Within r2SCAN+rVV10, melt-quenched amorphous lanthanum aluminum hafnium zirconium oxynitride (Al/(La+Al+Hf+Zr) = 0.22, Hf/(La+Al+Hf+Zr) = 0.18, Zr/(La+Al+Hf+Zr) = 0.17, N/(N+O) = 0.46) (remark: a learned potential made the glass) is found to have a density (d) of 6.188 g cm⁻³, an elastic modulus (E) of 105.744 GPa, an average number of nearest neighbors per cation of 5.524, a mean bond distance of 2.277 Å and an energy of formation from the elements of -2.621 eV/atom.

RhSe$_{3}$O$_{9}$ (No. 9) was studied in r2SCAN, where its energy above the ground-state hull equals 82 meV atom⁻¹, its crystal binding energy relative to isolated atoms equals 3.60 eV/atom and its theoretical density equals 4.42 g cm⁻³.

Ba$_{3}$Gd$_{2}$O$_{7}$ (barium gadolinium oxide) (No. 139) was studied in r2SCAN, where its axial strain ε$_{a}$ (%) at a volume strain of 1% equals 0.34 and its % change in c per 1% change in cell volume equals 0.32.

Y$_{2}$Ni$_{2}$Si (yttrium nickel silicide) (No. 15) was studied in r2SCAN, where its ħω_p (intraband, unscreened) equals 2.34 eV, its lowest unscreened intraband plasma energy over electric-field directions equals 2.07 eV, its lowest-energy plasmon equals 14.76 eV, its localised surface plasmon Q factor (−ε$_{1}$/ε$_{2}$) for 633 nm light equals 0.15, its percentage of solar radiation absorbed by an opaque slab equals 43 % and its VLT (10 nm film) equals 29 %.

Within PBEsol, SrGaAlTe4 (P4/nbm) is found to have a conduction-band effective mass of 0.23 m0.

UK$_{2}$OSe$_{3}$ (No. 71) was studied in r2SCAN shifted to the HSE06 gap with spin–orbit coupling, where its calculated excess of the optical onset over the energy gap equals 0.09 eV, its direct optical absorption coefficient α at λ = 589 nm equals 14 per μm and its maximum theoretical PV efficiency for a 0.5-micrometer-thick absorber (direct absorption only) equals 27.9 %.

Within SCAN, Bi3Sb2S (P-3m1) is found to have a mean atomic volume of 29 Å3/atom.

Within r2SCAN, SmPdSn intermetallic (No. 62) is found to have a mean atomic volume of 23 Å3/atom. In the lab, it shows a volume of 22.48 Å³/atom (diffraction).

Within r2SCAN with HSE06's opening, an a-SiO$_{2}$/largely crystalline HfO$_{2}$ stack with a dipole layer of 50% Al/50% Mg oxide (remark: a learned potential made the glass) is found to have a calculated slab band-gap energy of 4.909 eV.

Within N12, NaAsS$_{2}$ (No. 15) is found to have a lowest optical phonon frequency at Γ (imaginary shown as negative) of 25.92 cm-1, a one-third of the trace of the high-frequency dielectric tensor of 6.496 and an isotropically averaged refractive index n(λ → ∞) of 2.549.

Within r2SCAN+rVV10 shifted to the HSE06 gap, KLiInCl$_{3}$ (potassium lithium indium chloride) (No. 11) is found to have a long-wavelength refractive index of 1.79, an ε$_{∞}$ of 3.19, an optical constant n at 589 nm of 1.84, a long-wavelength refractive-index anisotropy of 0.040, a birefringence at 589 nm of 0.062 and an Abbe's number of 18.

Within r2SCAN+rVV10, Ba$_{3}$Sr$_{2}$CaTe$_{6}$ (barium strontium calcium telluride) (No. 12) is found to have a first-neighbor distance r(Ca–Te) of 3.27 Å, a first-neighbor distance r(Sr–Te) of 3.33 Å and a first-neighbor distance r(Ba–Te) of 3.45 Å.

Tl2SrPaBr8 (P2/m) was studied in r2SCAN+rVV10, where its depth of the other spin channel's band edge below the valence band maximum equals 1.27 eV and its fully spin-polarised energy range at the bottom of the conduction band equals 0.48 eV.

Within r2SCAN+rVV10, Hf$_{3}$SnO$_{8}$ (hafnium tin oxide) (No. 215) is found to have a calculated VBM–CBM gap of 4.7 eV.

Mobile electrons in wurtzite CdTe was studied in HSE06 with spin–orbit coupling, where its maximum power factor per unit relaxation time (PF/τ) at 300 K equals 1.2 ×10¹⁰ W/(m K² s), its maximum power factor per unit relaxation time (PF/τ) at 600 K equals 3.4 ×10¹⁰ W/(m K² s) and its maximum power factor per unit relaxation time (PF/τ) at 900 K equals 6.1 ×10¹⁰ W/(m K² s).

K$_{3}$Y$_{2}$ScS$_{6}$ (potassium yttrium scandium sulfide) (No. 12) was studied in r2SCAN+rVV10 shifted to the HSE06 gap, where its refractive index at 589 nm normal to the ab plane equals 2.19, its RI at 589 nm (along b) equals 2.33 and its RI at 589 nm (along a) equals 2.33.